At the PBEsol level, intermetallic TiPd2 (I4/mmm) (-3% uniaxial strain along [001]) (remark: without LO-TO splitting) shows a maximum zone-center phonon frequency (no LO-TO splitting) of 224 cm^-1.
At the MACE-MPA-0 (machine-learned potential) level, MgHfZn2 (Fm-3m) (remark: without LO-TO splitting) shows a maximum zone-center phonon frequency (no LO-TO splitting) of 252 cm^-1.
According to r2SCAN, eta-Hf3N2 (R-3m) (remark: without LO-TO splitting) has a maximum zone-center phonon frequency (no LO-TO splitting) of 520 cm^-1.
At the PET-OMat-S (machine-learned potential) level, intermetallic Ir7Pt (Fmm2) (remark: without LO-TO splitting) shows a maximum zone-center phonon frequency (no LO-TO splitting) of 189 cm^-1.
According to PET-OMat-S (machine-learned potential), Hg1 S3 Se2 Zn4 (Imm2) (remark: without LO-TO splitting) has a maximum zone-center phonon frequency (no LO-TO splitting) of 294 cm^-1.
At the r²SCAN+D3(BJ) level, Hf2 S2 Se1 Te1 (P3m1) (remark: without LO-TO splitting) shows a maximum zone-center phonon frequency (no LO-TO splitting) of 313 cm^-1.
According to HSE06, intermetallic Mo3Au2 (I4/mmm) (remark: without LO-TO splitting) has a maximum zone-center phonon frequency (no LO-TO splitting) of 286 cm^-1.
At the B3LYP level, Ge3 Se4 Sn1 (R3) (remark: without LO-TO splitting) shows a maximum zone-center phonon frequency (no LO-TO splitting) of 201 cm^-1.
At the PBEsol level, monoclinic ZrO2 (-1.2% uniaxial strain along [010]) (remark: without LO-TO splitting) shows a maximum zone-center phonon frequency (no LO-TO splitting) of 746 cm^-1. Measurements on unstrained ZrO2 (monoclinic, P21/c) find a highest zone-centre phonon of 753 cm⁻¹ (powder, Raman spectroscopy).
According to PBEsol, YRu2P2 (I4/mmm) (+2.25% shear strain between [100] and [001]) (remark: without LO-TO splitting) has a maximum zone-center phonon frequency (no LO-TO splitting) of 437 cm^-1.
According to r2SCAN, FeCd2 (Cmcm) (remark: without LO-TO splitting) has a maximum zone-center phonon frequency (no LO-TO splitting) of 205 cm^-1.
According to r2SCAN, the silver zinc fluoride Ag3ZnF6 (P21/c) (remark: without LO-TO splitting) has a maximum zone-center phonon frequency (no LO-TO splitting) of 437 cm^-1.
At the r2SCAN level, Hg1 S1 Se1 Zn1 (R3m) (remark: without LO-TO splitting) shows a maximum zone-center phonon frequency (no LO-TO splitting) of 271 cm^-1.
According to LDA, RuAl2 (I4/mmm) (remark: without LO-TO splitting) has a maximum zone-center phonon frequency (no LO-TO splitting) of 453 cm^-1.
According to PBEsol, BeTe (F-43m) (+0.75% shear strain between [110] and [001]) (remark: without LO-TO splitting) has a maximum zone-center phonon frequency (no LO-TO splitting) of 475 cm^-1. Measurements on BeTe (F-43m) find a highest zone-centre phonon of 461 cm⁻¹ (film, Raman scattering).
At the PBEsol level, Be1 Se1 Te1 Zn1 (Pmm2) (-3% biaxial strain in the (010) plane, other dimensions held) (remark: without LO-TO splitting) shows a maximum zone-center phonon frequency (no LO-TO splitting) of 517 cm^-1.